Computed values

CrInMnS4 [Imma]
functional: DFT-r2SCAN
largest atomic moment: 4.16 μB
magnetisation: 0.00 T
lead of parallel spins over the best other order: -12 meV per magnetic atom

elpasolite RhNaK2F6
functional: DFT-PBE
density: 3.43 g/cm³
energy above competing phases: -59 meV/atom
cohesive energy: 3.93 eV/atom
lab value: density 3.57 g/cm³ (elpasolite, powder)

CrKCs2F5 [I4/mmm]
functional: r2SCAN+U+rVV10
energy of formation: -2.92 eV per atom

NbMgN2 [P63/mmc]
functional: DFT-r2SCAN
energy of formation: -1.26 eV per atom

NbCrCN [P3m1], +3% biaxial strain in the (11-20) plane
functional: DFT-PBE
strain normal to the (11-20) plane: -1.774 %

CdSi4P4Cl2 [P-3m1]
functional: DFT-r2SCAN
density: 2.80 g/cm³
energy above competing phases: 28 meV/atom
cohesive energy: 3.74 eV/atom

Al2FeLa3O9 [P4/mmm]
functional: DFT (LDA)
remark: doubtful
largest spin moment on one atom: 2.879 μB

CsCl-type RuTi, under 3 GPa
functional: DFT-PBEsol
density of states within about 0.2 eV of the Fermi level: 0.253 states/eV per atom
mean Fermi velocity: 7.455 10⁵ m/s
Drude plasma energy (mean over directions): 5.061 eV
resistivity times mean free path, ρλ (mean over directions): 14.17 10⁻¹⁶ Ω m²

alpha-Mg
functional: DFT-PBE
remark: doubtful
mean Fermi velocity: 9.212 10⁵ m/s

CaCsBr3 [Pnma]
functional: r2SCAN+rVV10
net moment: 0.00 μB per atom

MgLi2Si [F-43m]
functional: DFT-HSE06
calculated least direct gap: 2.61 eV
density: 1.73 g/cm³
energy above competing phases: 9 meV/atom

LuLaO3 [R3c]
functional: DFT-r2SCAN
electronic permittivity by r2SCAN: 4.23

pyrite FeS2 [Pa-3], spin-restricted
functional: DFT-r2SCAN
volume: 13.1 Å³ per atom
lab value: FeS2 (Pa-3): volume 13.24 Å³/atom (diffraction)

YRh2 [Fd-3m]
functional: DFT-PBEsol
resistivity at 300 K: 24.6 μΩ cm

Cd6AuTi [P4/nmm]
functional: r2SCAN+rVV10
net moment: 0.00 μB per atom

RuBrCl7 [C2]
functional: r2SCAN+rVV10
density: 3.05 g/cm³
energy above competing phases: 64 meV/atom
cohesive energy: 2.38 eV/atom